Calculated properties

At the B3LYP level, orthorhombic PdS2 (geometry: r2SCAN) (remark: it relaxed far from the starting structure) shows a calculated bandgap energy of 1.6 eV. As measured, it has a band gap of 0.8 eV (powder, upper end of quoted experimental range 0.7-0.8 eV).
At the HSE06 level, cubic CsK3AuCl3 in No. 221 ((111) in-plane biaxial strain of +3%) shows a calculated minimum direct band gap of 4.629 eV.
At the r2SCAN level, orthorhombic ZrPdGa2 in No. 62 shows a zirconium electric field gradient (V_zz) of -1.82 ×10²¹ V/m², a zirconium electric field gradient (EFG) asymmetry parameter of 0.56, a size of the Zr NMR quadrupolar coupling C_Q of 7.75 MHz, a highest ν_NQR(Zr) of 2.21 MHz, a palladium electric field gradient (V_zz) of -2.36 ×10²¹ V/m² and a palladium electric field gradient (EFG) asymmetry parameter of 0.69.
According to r2SCAN's bands fitted to HSE06's (with spin-orbit coupling), cubic Li3Bi (temperature: 300, bands: hse06, carriers: electrons, doping: 19) has an E_CBM − E_VBM of the bands used (HSE06+SOC) of 0.20 eV.
At the r2SCAN+rVV10 with HSE06 band edges level, cubic ZnGa2O4(110) on perovskite SrBiO3(010) shows a barrier height for holes going from ZnGa2O4 to SrBiO3 of -1.26 eV and a barrier height for electrons going from SrBiO3 to ZnGa2O4 of 2.07 eV.
At the r2SCAN level, orthorhombic RbNa2NpO5 in No. 71 shows a size of the Na NMR quadrupolar coupling C_Q of 3.38 MHz, a highest ν_NQR(Na) of 1.79 MHz, a neptunium electric field gradient (V_zz) of -53.3 ×10²¹ V/m² and a neptunium electric field gradient (EFG) asymmetry parameter of 0.03.
At the r2SCAN+rVV10 level, rhombohedral Mg4GeTe5 in No. 166 shows a calculated bandgap energy of 1.0 eV.
According to r2SCAN+rVV10 shifted to the HSE06 gap, triclinic GeTeCl in No. 2 has a calculated blueshift of the absorption onset from the bandgap of 0.46 eV, an energy at which direct absorption first reaches 10 per micrometre of 1.11 eV, a 589 nm absorption coefficient due to k-conserving transitions of 27 per μm and a limiting efficiency of a 0.5-micrometre-thick solar cell based on the direct absorption spectrum of 12.4 %.
At the r2SCAN + SOC level, holes in WMoSeS3 in P3m1 (remark: The undoped crystal's own electrons and holes change the coefficient by 10 μV/K or more up to 10¹⁹ per cm³ at 900 K, and the second set's often at heavier doping and lower temperature too. Those values hang on the gap, and on giving electrons and holes the same relaxation time. r2SCAN usually makes a gap too narrow. HSE06 gives these bands a gap of 1.08 eV) shows a S at carrier concentration 1e+18 cm⁻³ and T = 900 K of 213 uV/K, a S at carrier concentration 1e+19 cm⁻³ and T = 900 K of 421 uV/K, a S at carrier concentration 1e+20 cm⁻³ and T = 900 K of 247 uV/K and a S at carrier concentration 1e+21 cm⁻³ and T = 900 K of 106 uV/K.
According to r2SCAN, rhombohedral Ca3Pt7Ga2 in No. 166 has a V/N of 18 Å³ per atom.
At the r2SCAN level, orthorhombic VRu3P2 in No. 26 shows a plasma energy of 1.17 eV, a r.m.s. Fermi speed of 1.56 ×10⁵ m/s, a λ × ρ_0 of 59.7 ×10⁻¹⁶ Ω m², a min. plasma freq. of 1.05 eV, a largest principal plasma frequency of 1.27 eV and a ρλ product along the best axis of 51.1 ×10⁻¹⁶ Ω m².
According to r2SCAN with HSE06 band edges, an Al-for-Mg substitution in ordered inverse spinel MgGa2O4 in No. 91 (growth conditions giving the lowest defect formation energy) (remark: further charges may be stable) has a formation energy for E_F in the middle of the band gap of -1.33 eV.
At the r2SCAN level, IrPt2 in Cmcm shows a crystal density of 21.61 g/cm^3, an energy above the lowest-energy combination of other phases of 79 meV atom⁻¹, a cohesive energy E_c of 6.08 eV per atom and a DOS(E_F) of 1.31 per eV per atom.
At the r2SCAN level, tetragonal Pd2ScO4 in No. 88 shows an unscreened free-carrier plasma energy ħω_p of 3.11 eV, a minimum principal-axis bare plasma energy ħω_p,min of 0.30 eV, a solar absorptance α_s (opaque) of 68 %, a visible light transmittance of a 10 nm film of 70 %, a hyperbolic bandwidth of 0.73 eV and an average imaginary part of the interband relative permittivity (800–2500 nm) of 2.6.
At the r2SCAN level, the (210) surface of HfO2 in Pca21 (ending in HfO over HfO and O) shows a filled surface-state level above E_v of 0.55 eV and a scalar surface stress ½ Tr f (positive if tensile) of -1.6 N/m.
At the r2SCAN level, AgNiS2 in R-3m shows a Néel transition temperature of 282 K, a MFA critical temperature T_c of 350 K, a θ_CW of 289 K, a magnon bandwidth W of 299 meV and a maximum magnon velocity v_max of 31 km/s.
According to r2SCAN, monoclinic Fe2Ni6Rh in No. 12 has a shear modulus of 96.0 GPa, a modulus of elasticity of 251 GPa, a Poisson coefficient of 0.31, a crystal density of 9.28 g/cm^3, a hydrostatic bulk modulus of 215 GPa and an A_U of 1.2.
At the r2SCAN with HSE06 band edges level, a Ni-for-Cu substitution in tetragonal CuBO2 in No. 122 (growth conditions giving the lowest defect formation energy) shows a formation energy for E_F in the middle of the band gap of 0.78 eV.
At the r2SCAN level, tetragonal Li2La2Sb2O in No. 139 shows a V/N of 24 Å³ per atom.
At the r2SCAN+rVV10 level, tetragonal Hf2Si(001)/cubic GaP(110) shows a shortest distance across the interface of 2.50 Å and an interface dipole potential of -0.398 eV.
At the r2SCAN with HSE06 band edges level, a Zn-for-Cu substitution in chalcopyrite-type CuPN2 (atomic chemical potentials pinned by the products of host decomposition) shows a formation energy for E_F in the middle of the band gap of 1.44 eV.
According to r2SCAN, tetragonal ZrTi2Pd in No. 123 has a plasma energy of 3.73 eV, a r.m.s. Fermi speed of 3.19 ×10⁵ m/s, a λ × ρ_0 of 12.0 ×10⁻¹⁶ Ω m², a min. plasma freq. of 3.07 eV, a largest principal plasma frequency of 4.02 eV and a ρλ product along the best axis of 10.5 ×10⁻¹⁶ Ω m².
At the r2SCAN+rVV10 level, the TaB(101) (CrB type)–Cu(111) interface shows a work of separation of 3.50 J/m2, an adhesion energy W_ad (capped at twice the metal's surface energy) of 3.50 J/m2, a wetting angle of 27 degrees and an interfacial distance of 1.55 Å.
According to r2SCAN+U+rVV10, monoclinic CrGe2Br6 in No. 12 has an E_hull of 46 meV atom⁻¹ and a crystal density of 4.40 g/cm^3.